First-principles data

monoclinic Ba2SnTe2Se2 (10-1) surface (P21/m, No. 11), terminated by Ba over Te; r²SCAN+rVV10; outward shift δz of outer Ba atoms with respect to mid-slab -0.25 Å
tetragonal LaBi2O4Cl (P4/mmm, No. 123); GW (G0W0 from HSE06); theoretical band-gap energy 2.85 eV [experimental value: LaBi2O4Cl (P21/c): band gap = 2.79 eV (powder, optical absorption edge)]
film of gold(001) on ZrO2-terminated barium zirconate (001); r²SCAN+rVV10 with HSE06 band edges; electron Schottky barrier 2.39 eV
SrAsSe2F (P4/nmm); r²SCAN+rVV10; exfoliation energy normalised by in-plane area 30.7 meV/Å²; exfoliation energy E_exf 48 meV/atom; monolayer IP 5.69 eV; single-layer electron affinity 5.41 eV; monolayer thickness between outermost atomic centers 11.23 Å